DFT results

We ran r²SCAN on TiGeO4 [I-4m2] (at T = 300 K) and found that its median MFP of heat-carrying phonons is 47 nm, its v_median of heat-carrying phonons is 3.8 km s⁻¹ and its median τ of heat-carrying phonons is 11 ps.
When Tl2CdSiTe4 [I-42m] is calculated with r2SCAN+rVV10, the average Bader volume of Tl is 29.3 Å3, the average Bader volume of Cd is 22.1 Å3, the average Bader volume of Si is 16.0 Å3 and the average Bader volume of Te is 38.8 Å3.
When Sr2GeO2Te2 [C2/m] (at 1.5 GPa) is calculated with PET-OMAD-S (machine-learned potential), the V/N is 21.8 Å³/atom.
We ran r²SCAN on TiVMoZn [P4mm] and found that its bare intraband plasma frequency ħω_p is 3.15 eV, its minimum unscreened plasma energy over polarizations is 2.36 eV, its lowest-energy plasmon is 15.53 eV, its percentage of solar radiation absorbed by an opaque slab is 41 %, its luminous transmittance of a 10 nm thick film is 15 % and its spectral width of the indefinite-permittivity range is 0.00 eV.
When Fm-3m SrF2(110) on Pnma SrGd2O4(001), fit 2 is calculated with r2SCAN+rVV10 with HSE06 band edges (remark: 4f levels left out), the ΔEv (SrF2 relative to SrGd2O4) is -3.63 eV and the ΔEc (SrF2 relative to SrGd2O4) is 0.358 eV.
We ran r²SCAN on Th2Au [I4/mcm] and found that its ρλ product along the least favorable axis is 14.7 ×10⁻¹⁶ Ω m².
When C10H8CoN6O4S2 [P-1] is calculated with r2SCAN+rVV10, the energy above the ground-state hull is 480 meV/atom, the cohesive energy Ec is 4.76 eV atom⁻¹ and the volumetric mass density is 1.97 g/cc.
We ran HSE06 + spin-orbit coupling on the Al0.625Ga0.375N/In0.0625Al0.9375N interface on Al0.625Ga0.375N(0001) (remark: this method failed a lab check: barrier for holes) and found that its ΔEv (Al0.625Ga0.375N relative to In0.0625Al0.9375N) is 0.136 eV.
In the lab, unstrained MgSiO3 (R-3) shows a highest zone-centre phonon of 802 cm⁻¹ (powder, 293 K, Raman spectroscopy). We ran rigid-ion Morse (force field) on high-pressure clinoenstatite (MgSiO3) [C2/c] (-2.25% (001) biaxial strain, out-of-plane dimension fixed) (remark: without LO-TO splitting) and found that its top zone-centre optical mode is 1022 cm-1.
When W2C3 [P63/mmc] is calculated with r2SCAN+D3(BJ), the average DOS within approximately ±0.2 eV of the Fermi level is 0.151 states/eV per atom.
We ran r²SCAN on ZrFe5 [P6/mmm] and found that its principal component of the electric field gradient at the zirconium site is 9.98 ×10²¹ V/m², its ηQ(Zr) is 0.00, its magnitude of the Zr quadrupole coupling constant is 42.5 MHz and its highest Zr NQR frequency is 12.7 MHz.
We ran r²SCAN on KPdBrF2 [Cmcm] and found that its plasma frequency is 3.95 eV, its Fermi-surface rms average of vF is 7.38 ×10⁵ m/s, its interconnect figure of merit ρλ is 24.0 ×10⁻¹⁶ Ω m², its max. plasma freq. is 4.87 eV and its ρ × λ (best axis) is 15.8 ×10⁻¹⁶ Ω m².
We ran optB88-vdW on the (110) surface of WRu2Ga [P4/mmm] (6.3 Å film) and found that its average DOS within approximately ±0.2 eV of the Fermi level is 0.907 states/eV per atom.
We ran r2SCAN+rVV10 on a bilayer of V2NiSe4 (remark: this method failed a lab check: work of separation) and found that its separation work is 0.371 J/m2.
When Sr4Ca3Rh2 [C2/m] is calculated with r²SCAN, the K0 is 22 GPa.
In the lab, Hg2GeTe4 (I-4) shows a band gap of 0.4 eV (polycrystal, Goldsmid-Sharp estimate from the measured Seebeck maximum). When Hg2GeTe4 [I-4] is calculated with HSE06, the calculated minimum vertical gap between the valence and conduction bands is 0.79 eV, the calculated electronic band gap Eg with SOC included is 0.49 eV and the calculated lowest direct bandgap including spin-orbit interaction is 0.49 eV.
We ran r2SCAN+rVV10 on C26H10F2N4S2 [P-1] and found that its principal component of the electric field gradient at the sulfur site is 18.8 ×10²¹ V/m², its ηQ(S) is 0.94, its magnitude of the S quadrupole coupling constant is 31.5 MHz, its highest S NQR frequency is 17.9 MHz, its principal component of the electric field gradient at the fluorine site is 27.5 ×10²¹ V/m² and its ηQ(F) is 0.21.
When antiperovskite Na3OI is calculated with r²SCAN, the average Bader volume of Na is 9.4 Å3, the average Bader volume of O is 22.7 Å3 and the average Bader volume of I is 50.9 Å3.
When WFe3Ni12 [P4/mmm] is calculated with r²SCAN, the modulus of the Fe atomic spin moment with SO coupling is 3.24 μ_B.
We ran r2SCAN+rVV10 on KAgZrTe3 [P21/m] and found that its n(K 3p) per atom summed over filled states is 6.0, its centre of gravity of the occupied K 3p states with respect to the top of the valence band is -14.44 eV, its n(Ag 4d) per atom summed over filled states is 9.9, its centre of gravity of the occupied Ag 4d states with respect to the top of the valence band is -4.70 eV, its n(Zr 4d) per atom summed over filled states is 2.8 and its centre of gravity of the occupied Zr 4d states with respect to the top of the valence band is -2.83 eV.
We ran r²SCAN on MnNi14Al [P4/mmm] and found that its formation enthalpy is -0.13 eV atom⁻¹.
We ran r2SCAN with HSE06 band edges on a C substitutional on P (C_P) in Zn2Sn2AsP3 [C2] (2b lattice site, (x, y, z) = (0, 0.78, 0.5), growth limit where this defect forms most easily) and found that its defect formation energy of the 0 charge state for EF at the valence band edge is 2.92 eV and its defect formation energy of the -1 charge state for EF at the valence band edge is 2.94 eV.
We ran r²SCAN on ScAu8Ga2 [C2/m] and found that its ρλ product along the least favorable axis is 35.2 ×10⁻¹⁶ Ω m².
We ran r²SCAN on MgIr2Cu [C2/m] and found that its average Bader volume of Mg is 5.1 Å3, its average Bader volume of Ir is 19.3 Å3 and its average Bader volume of Cu is 12.5 Å3.